Reported measurements

Q: What unit-cell volume has been measured for BaMg2 (MgZn2 type (C14), P63/mmc, 12 atoms per cell)?
A: 408.7 Å³.

Task: give the experimental result for Sr3GaN3 (P63/m, Z = 2, 235 K, X-ray diffraction).
Answer: unit-cell volume 269.5 Å³

Q: What unit-cell volume has been measured for YFeO3 (Pnma, 20 atoms per cell, powder XRD)?
A: 226.7 Å³.

Task: give the experimental result for Al2Ca (C15 (Cu2Mg type), Fd-3m, Z = 8, diffraction).
Answer: unit-cell volume 519.7 Å³

Q: What unit-cell volume has been measured for CdO2 (pyrite type, Pa-3, 12 atoms per cell)?
A: 146.4 Å³.

Task: give the experimental result for Cu2HgSiTe4 (stannite, I-42m, Z = 2, 300 K).
Answer: unit-cell volume 439.1 Å³

Q: What unit-cell volume has been measured for SnHg6P4Cl6 (P213, 68 atoms per cell, diffraction)?
A: 1670 Å³.

Task: give the experimental result for Na2H4WO6 (Pbca, 104 atoms per cell, 295 K, diffraction).
Answer: unit-cell volume 1245 Å³

Q: What unit-cell volume has been measured for Tm2Ge2O7 (P41212, 44 atoms per cell, diffraction)?
A: 562.3 Å³.

Task: give the experimental result for K3Na(CrO4)2 (P-3m1, Z = 1).
Answer: unit-cell volume 223.6 Å³

Q: What unit-cell volume has been measured for SnNPr3 (cubic antiperovskite, Pm-3m, Z = 1)?
A: 123.2 Å³.

Task: give the experimental result for Zr3GeO8 (I-42m, Z = 2, diffraction).
Answer: unit-cell volume 261.8 Å³